Simulation summary

WC-type NbN (P6̄m2, #187), -3% axial strain in the [112̄0] direction by r2SCAN+D3(BJ) → volume per atom 10.6 Å³/atom; vs lab value: unstrained NbN (P-6m2): volume 10.44 Å³/atom (diffraction)
tetragonal PtO (P4₂/m, #84) by r2SCAN → volume per atom 12.2 Å³/atom; vs lab value: PtO (P42/mmc): volume 12.34 Å³/atom (diffraction)
YGaMoO6 (Pc) by r2SCAN → volume per atom 11.9 Å³/atom
cubic Co₄ZrHf (F4̄3m, #216) by TM → volume per atom 13.1 Å³/atom
triclinic Pd₁₀SeS₇ (P1, #1), -2% axial strain in the [010] direction by PET-OMat-S (machine-learned potential) → volume per atom 17.2 Å³/atom
triclinic Cu₂AgAsO₄ (P1, #1) by r2SCAN+rVV10 → volume per atom 12.2 Å³/atom
tetragonal AlMoO₉P₂ (P4/ncc, #130) by r2SCAN+U → volume per atom 13.0 Å³/atom; vs lab value: volume 12.96 Å³/atom (diffraction)
rhombohedral SnPbO₃ (R3̄, #148) by r2SCAN → volume per atom 17.2 Å³/atom; vs lab value: SnPbO3 (Fd-3m): volume 15.39 Å³/atom (diffraction)
M-Nb2O5 (I4/mmm), -2% uniaxial strain along [110] by r2SCAN+SOC → volume per atom 14.0 Å³/atom; vs lab value: unstrained Nb2O5 (I4/mmm): volume 14.29 Å³/atom (diffraction)
tetragonal Al₄InP₅ (I4̄, #82) by PBEsol → volume per atom 21.3 Å³/atom
KLiGa2H8 (R-3) by r2SCAN → volume per atom 12.9 Å³/atom
trigonal Cu₂YPrO₄ (P3̄m1, #164) by r2SCAN → volume per atom 16.5 Å³/atom
cubic Co₂MnW (Fm3̄m, #225) by r2SCAN → volume per atom 12.7 Å³/atom
orthorhombic PdZn₂K₂O₄ (Pbam, #55) by r2SCAN → volume per atom 18.6 Å³/atom
cubic Mg₆GeO₈ (Fm3̄m, #225), under biaxial strain of -1.5% in the (001) plane by PET-OMAD-S (machine-learned potential) → volume per atom 9.7 Å³/atom
tetragonal Al₂GaInN₄ (I4̄2m, #121), under biaxial strain of -2.4% in the (001) plane by mBEEF → volume per atom 11.5 Å³/atom
Sr₃V₀.₅Ru₁.₅O₇ (I4/mmm, #139), disordered solid solution by r2SCAN+U → volume per atom 13.0 Å³/atom
rhombohedral Al₂NP (R3m, #160), under 6 GPa pressure by TM → volume per atom 14.1 Å³/atom
triclinic C₆H₉Br₂IN₂ (P1̄, #2) by r2SCAN+rVV10 → volume per atom 12.7 Å³/atom; vs lab value: volume 13.57 Å³/atom (293 K, diffraction)
MgScNO (P4/mmm), at 6 GPa by WC → volume per atom 10.2 Å³/atom
monoclinic URb₂Po₃ (C2/m, #12) by r2SCAN+rVV10 → volume per atom 42.8 Å³/atom
tetragonal CuFe₂Y₅ (I4/mcm, #140) by r2SCAN → volume per atom 24.5 Å³/atom
trigonal Cd₂Cu₂Sr₃P₄ (P3̄m1, #164) by r2SCAN → volume per atom 22.1 Å³/atom
rhombohedral Zn₅SSe₂Te₂ (R3m, #160) by PBEsol → volume per atom 23.9 Å³/atom
monoclinic WScMg₂O₆ (C2/m, #12) by PBEsol → volume per atom 11.0 Å³/atom
triclinic Zn₄Hg₄SeSTe₆ (P1, #1), under biaxial strain of +1.2% in the (001) plane by Stillinger-Weber (force field) → volume per atom 29.5 Å³/atom
LiCeF5 (I41/a) by r2SCAN+rVV10 → volume per atom 12.4 Å³/atom
hexagonal Gd₅Si₃ (P6₃/mcm, #193) by r2SCAN0 → volume per atom 25.7 Å³/atom; vs lab value: volume 25.19 Å³/atom (diffraction)
trigonal Cs₃BaPb₂PoC₂O₆F₃ (P3m1, #156) by PBE0 → volume per atom 22.5 Å³/atom
cubic PdSr₂Ba₆ (Fm3̄m, #225) by r2SCAN → volume per atom 58.8 Å³/atom
orthorhombic MoO₂F₂ (Cmcm, #63) by rev-vdW-DF2 → volume per atom 13.1 Å³/atom
LaBiO4 (C2/c), +1% uniaxial strain along [010] by MACE-MPA-0 (machine-learned potential) → volume per atom 15.3 Å³/atom